Computed values

| Crystal | Space group | System | Functional | Atomic volume [Å3/atom] | lab value |
|---|---|---|---|---|---|
| GaAl2BP4 | Pmm2 | at 3 GPa | HSE06 | 17.5 | - |
| carbon disulphide (CS2) | Cmce | -2.4% biaxial strain in the (001) plane | rVV10 | 24.4 | - |
| MnB4 | Immm | +0.5% biaxial strain in the (001) plane | PET-OMat-S (machine-learned potential) | 7.4 | unstrained MnB4 (C2/m): volume 7.33 Å³/atom (diffraction) |
| lonsdaleite germanium | - | +2% uniaxial strain along [1-100] | vdW-DF3-opt2 | 23.5 | unstrained Ge (Fd-3m): volume 22.63 Å³/atom (298 K, diffraction) |